First-principles data

We ran PET-MAD-S 1.6 (machine-learned potential) on Nb1 Ru1 Ta1 W1 (F-43m) and found that its volume is 16.3 Å3/atom. When Ge1 Nb1 Ti1 (Ima2) is calculated with MACE-MPA-0 (machine-learned potential), the volume is 16.5 Å3/atom. We ran r²SCAN on In2 K2 O5 Rb4 (C2/m) and found that its volume is 21.9 Å3/atom. We ran r2SCAN+rVV10 on fcc Rb and found that its volume is 92.2 Å3/atom. Experiment gives Rb (Im-3m) a volume of 88.37 Å³/atom (77 K, diffraction). We ran r²SCAN on Fe2 In1 Sc2 (C2/m) and found that its volume is 17.7 Å3/atom. When As1 Cd4 Cs1 P2 (P4/mmm) is calculated with GGA-PBEsol, the volume is 25.8 Å3/atom. When Hg1 W8 (I4/mmm) is calculated with r2SCAN+SOC, the volume is 16.4 Å3/atom. We ran r2SCAN+D3(BJ) on As2 F2 O6 Ti1 (P-3) and found that its volume is 13.9 Å3/atom. When Hf1 N1 Zn1 (Pmma) is calculated with r²SCAN, the volume is 12.4 Å3/atom. When Br6 Li1 Pt1 Rb1 (P312) is calculated with r2SCAN+rVV10, the volume is 32.4 Å3/atom. We ran PET-OMat-S (machine-learned potential) on B4 Ga1 Ge1 Mn10 (I422) and found that its volume is 10.4 Å3/atom. When Ga2 S1 Se2 (Cm) is calculated with LDA, the volume is 21.3 Å3/atom. We ran r²SCAN on Co3 Mg1 P2 (C2/m) and found that its volume is 12.0 Å3/atom. When F6 Sn1 Zn1 (R-3) (+1.5% biaxial strain in the (0001) plane) is calculated with PET-OMat-S (machine-learned potential), the volume is 14.9 Å3/atom. In experiments on unstrained F6 Sn1 Zn1 (R-3), the volume is 13.55 Å³/atom (diffraction). We ran LAK on As1 Cs3 Nb2 Se11 (Cc) and found that its volume is 33.8 Å3/atom. Measurements on As1 Cs3 Nb2 Se11 (Cc) find a volume of 31.08 Å³/atom (diffraction). When Mn5 Te4 (I4/m) (no spin) is calculated with GGA-PBEsol, the volume is 17.2 Å3/atom. We ran r²SCAN on La3CuSnSe7 (P63) and found that its volume is 26.7 Å3/atom. When C$_{13}$H$_{15}$BrNO$_5$Re (P-1) is calculated with r2SCAN+rVV10, the volume is 10.5 Å3/atom. When delafossite LaCuO$_2$ (R-3m) is calculated with GGA-PBEsol, the volume is 17.7 Å3/atom. In the lab, it shows a volume of 18.10 Å³/atom (diffraction). We ran r2SCAN+rVV10 on Br3 N1 Pr1 Y1 (C2/m) and found that its volume is 27.1 Å3/atom. We ran r2SCAN+rVV10 on Cl8 Li2 Pb1 Tc1 (P-1) and found that its volume is 24.2 Å3/atom. When Al1 Co1 Ni1 Ti1 (P4$_2$22) is calculated with MS-PBEl, the volume is 12.4 Å3/atom. We ran GGA-PBEsol on Al1 Nb1 O4 (Cmmm) (-1.5% uniaxial strain along [100]) and found that its volume is 10.2 Å3/atom. We ran r2SCAN+rVV10 on Bi2 Cs1 K3 Zn1 (P6$_3$/mmc) and found that its volume is 42.1 Å3/atom.